{"compound": "La₂Ag₄InAl₃", "space_group": "P4̄m2", "method": "r2SCAN meta-GGA", "quadrupole coupling size (In) [MHz]": 119, "highest NQR line (In) [MHz]": 19.8}
{"compound": "Rh₄Pd", "space_group": "Immm", "method": "r2SCAN meta-GGA", "lattice constant a [Å]": 2.703, "lattice constant b [Å]": 3.811, "lattice constant c [Å]": 13.54, "density [g/cm³]": 12.34, "mean distance to the nearest neighbour [Å]": 2.668, "shortest distance between two atoms [Å]": 2.660}
{"compound": "platinum digermanide", "space_group": "P1̄", "method": "r2SCAN meta-GGA", "elastic constant (C11) [GPa]": 173, "elastic constant (C12) [GPa]": 97.5, "elastic constant (C13) [GPa]": 79.1, "elastic constant (C22) [GPa]": 196, "elastic constant (C23) [GPa]": 68.9, "elastic constant (C33) [GPa]": 182}
{"compound": "MgZr₂", "space_group": "R3̄m", "method": "r²SCAN+rVV10", "density [g/cm³]": 4.91, "energy above competing phases [meV/atom]": 63, "cohesive energy [eV/atom]": 4.54, "states at Fermi level [per eV per atom]": 0.45}
{"compound": "cesium antimony bromide", "space_group": "P3̄m1", "system": "at the r2SCAN+rVV10 geometry", "method": "QSGW with the vertex", "calculated band gap [eV]": 3.5, "lab value": "optical gap 2.3 eV (powder)"}
{"compound": "Ca₂TiO₄", "space_group": "I4/mmm", "method": "r2SCAN meta-GGA", "volume [Å³ per atom]": 12}
{"compound": "NaIn₃", "space_group": "Pm3̄m", "method": "DFT (PBEsol)", "remark": "doubtful", "density of states within about 0.2 eV of the Fermi level [states/eV per atom]": 0.540, "mean Fermi velocity [10⁵ m/s]": 9.011}
{"compound": "AgZnInF6", "space_group": "P-31c", "method": "r2SCAN meta-GGA", "field gradient Vzz (Ag) [×10²¹ V/m²]": 0.53, "field gradient's asymmetry (Ag)": 0.00, "field gradient Vzz (Zn) [×10²¹ V/m²]": 1.41, "field gradient's asymmetry (Zn)": 0.00, "quadrupole coupling size (Zn) [MHz]": 4.15, "highest NQR line (Zn) [MHz]": 1.24}
{"compound": "AgHg2BSe4", "space_group": "I-4", "system": "electrons", "method": "r²SCAN + SOC", "remark": "The undoped crystal's own electrons and holes change the coefficient by 10 μV/K or more up to 10¹⁸ per cm³ at 600 K and up to 10¹⁹ at 900 K, and the second set's often at heavier doping and lower temperature too. Those values hang on the gap, and on giving electrons and holes the same relaxation time. r2SCAN usually makes a gap too narrow. HSE06 gives these bands a gap of 0.59 eV", "highest power factor over relaxation time (300 K) [×10¹⁰ W/(m K² s)]": 0.64, "highest power factor over relaxation time (600 K) [×10¹⁰ W/(m K² s)]": 3.4, "highest power factor over relaxation time (900 K) [×10¹⁰ W/(m K² s)]": 10}
{"compound": "hexagonal lanthanum oxide", "system": "Y-O pair (Y_La–Oᵢ)", "method": "HSE06 hybrid DFT", "metastable transition level above valence band (-1/-2) [eV]": 1.62, "metastable transition level below conduction band (-1/-2) [eV]": 3.69}
{"compound": "Nb₄Co₆GaGe", "space_group": "P6̄m2", "method": "r2SCAN meta-GGA", "volume [Å³ per atom]": 13}
{"compound": "Rh₂Ni₃", "space_group": "Immm", "system": "-0.5% (100) biaxial strain", "method": "r²SCAN+rVV10", "net magnetic moment [μB per atom]": 0.9}
{"compound": "C₁₂H₈Cl₄N₂", "space_group": "C2/c", "method": "r²SCAN+rVV10", "electron mass (along b) [m_e]": 4.6, "electron mass (at 16° from the normal to the bc plane) [m_e]": 6.5, "electron mass (at 16° from c) [m_e]": 23}
{"compound": "Sc₄GeTe₄ (110)", "space_group": "C2/m", "system": "3.8 Å thick film", "method": "r2SCAN meta-GGA", "surface ionization energy [eV]": 4.8}
{"compound": "PdSi/GaSb (110) interface", "method": "r2SCAN meta-GGA", "interface energy [J/m²]": 0.43}
{"compound": "Ag(111) on ScN(001) (rock salt structure)", "method": "r²SCAN+rVV10 with HSE06 band edges", "electron barrier [eV]": 0.02}